Simulation summary

HSE06 gives a gallium atom occupying a zinc lattice site in tetragonal Y$_4$Ag$_3$Zn (P4/mmm, No. 123) (1-in-4 replacement) a DOS near E$_F$ (about ±0.4 eV) of 0.577 states/eV per atom.
r2SCAN+rVV10 predicts that Sr(001)/TaB(111) has an ideal work of separation of 1.84 J m-2, an adhesion energy W$_{ad}$ (capped at twice the metal's surface energy) of 0.84 J m-2, a contact angle of 0 ° and an equilibrium interfacial distance d$_0$ of 2.40 angstrom.
r2SCAN shifted to the HSE06 gap predicts that tetragonal Sr$_2$ZnGe$_2$O$_7$ (P$\bar{4}$2$_1$m, No. 113) has an absorption threshold for vertical transitions at α = 1 μm⁻¹ of 5.06 eV, a computed absorption onset relative to the band gap of 0.02 eV, an absorption threshold for vertical transitions at α = 10 μm⁻¹ of 5.96 eV, an optical absorption coefficient for vertical transitions at a wavelength of 589 nm of 0.00 per μm and a limiting efficiency of a 0.5-micrometre-thick solar cell based on the direct absorption spectrum of 0.0 %.
r2SCAN predicts that orthorhombic LaIrAl$_2$ (Cmcm, No. 63) has an incompressibility of 86 GPa.
r2SCAN gives triclinic Lu$_4$Zr$_3$O$_{12}$ (P1, No. 1) (remark: signs depend on the cell's orientation) a r62 Pockels coefficient of -1.36 pm/V, a r11 Pockels coefficient of -0.93 pm/V, a r12 Pockels coefficient of 0.85 pm/V, a r21 Pockels coefficient of -0.78 pm/V, a r13 Pockels coefficient of -0.71 pm/V and a r61 Pockels coefficient of 0.66 pm/V.
HSE06 predicts that orthorhombic ThB$_2$O$_5$ (Pnc2, No. 30) has an E$_{form}$ of -3.03 eV/atom.
rVV10 predicts that WOF3 (Cmcm) (+0.8% biaxial strain in the (100) plane) has a volume of 13.1 Å³/atom.
HSE06+D3 gives a 2D form of monoclinic Sb$_6$S$_4$Te$_5$ (C2/m, No. 12) (2L) a cleavage energy E$_{cl}$ of 0.24 J m-2.
vdW-DF2 predicts that cubic Ba$_2$LuBiO$_6$ (Fm$\bar{3}$m, No. 225) has an E$_{form}$ of -2.74 eV/atom.
r2SCAN gives monoclinic Sc$_3$Hf$_2$TaN$_6$ (C2/m, No. 12) an imaginary dielectric function ε$_2$ (interband only) at 3 eV of 1.7 and an imaginary dielectric function ε$_2$ (interband only) at 5 eV of 4.7.
r2SCAN+U gives triclinic MgV$_4$O$_{10}$·4H$_2$O(010) surface (P$\bar{1}$, No. 2) (terminated by O over O and H) a filled surface-state position with respect to the VB maximum of 0.36 eV and a direction-averaged surface stress (tensile positive) of 0.5 N/m.
r2SCAN+rVV10 gives La4RhSe3 (Cmmm) a mean atoms-in-molecules (AIM) basin volume for La of 23.2 Å3, a mean atoms-in-molecules (AIM) basin volume for Rh of 32.9 Å3 and a mean atoms-in-molecules (AIM) basin volume for Se of 33.0 Å3.
PBEsol+U predicts that ZnV2O4 (I41/a) (remark: without LO-TO splitting) has a highest-frequency Γ mode without LO–TO splitting of 663 cm⁻¹.
r2SCAN predicts that a dilute nitrogen atom occupying a sulfur lattice site in pentlandite-type Co$_8$RhS$_8$ has an enthalpy of dissolution per solute atom at saturation of 0.51 eV and a relaxation volume ΔV$_{rel}$ of -5.9 Å³ per solute atom.
r2SCAN+rVV10 predicts that Te (R-3) has a mean net atomic charge of Te from Bader analysis of 0.00 e.
r2SCAN+rVV10 predicts that K5Cr2S6 (Cc) has a convex hull distance ΔE$_{hull}$ of 70 meV/atom, a cohesive energy (E$_{coh}$) of 3.54 eV/atom and a theoretical density of 2.17 g/cm³.
LAK gives tetragonal CaSiP$_2$ (I$\bar{4}$2d, No. 122) a volume of 22.3 Å³/atom.
r2SCAN predicts that Y3BiS6 (P21/m) has a convex hull distance ΔE$_{hull}$ of 24 meV/atom, a cohesive energy (E$_{coh}$) of 5.13 eV/atom, a theoretical density of 4.62 g/cm³ and a spin-orbit-corrected formation energy per atom of -1.854 eV/atom.
r2SCAN predicts that orthorhombic RhCuZn$_6$ (Pmm2, No. 25) has a modulus of rigidity of 50.9 GPa, a modulus of elasticity of 135 GPa, a Poisson's ratio of 0.33, a theoretical density of 8.70 g/cm³, an incompressibility K of 130 GPa and a universal anisotropy index A^U of 0.40.
PBEsol predicts that tetragonal Ir$_2$Ni$_3$ (I4/mmm, No. 139) (remark: doubtful) has a DOS near E$_F$ (about ±0.2 eV) of 1.570 states/eV per atom.
r2SCAN predicts that anatase (titanium dioxide) (remark: doubtful: two programs disagree under PBEsol) has a c-axis phonon thermal conductivity κ$_{ph}$ at T = 300 K of 7.354 W/mK. Measurements on TiO2 (I41/amd) find a thermal conductivity of 4.3 W/(m K) (film, 345 nm, along c, 295 K, time-domain thermoreflectance).
r2SCAN predicts that tetragonal FePd$_3$Al$_4$ (P4/mmm, No. 123) has a theoretical density of 7.439 g/cm³, a mean nearest-neighbour distance of 2.573 angstrom, a unit-cell edge length a of 2.962 angstrom, a c lattice constant of 12.29 angstrom and a mean bond length between the Pd site and its 8 nearest neighbours of 2.641 angstrom.
r2SCAN with HSE06 band edges predicts that P vacancy in Ga4AsP3 (P-43m) (in the growth that favours it most) has a formation energy (charge +3, Fermi level at VBM) of 1.77 eV, a formation energy (charge +2, Fermi level at VBM) of 1.99 eV, a formation energy (charge +1, Fermi level at VBM) of 1.90 eV, a formation energy (charge 0, Fermi level at VBM) of 2.84 eV, a formation energy (charge -1, Fermi level at VBM) of 3.43 eV and a formation energy (charge -2, Fermi level at VBM) of 5.44 eV.
r2SCAN predicts that BaRh (Pnma) has a volume of 30.1 Å³/atom.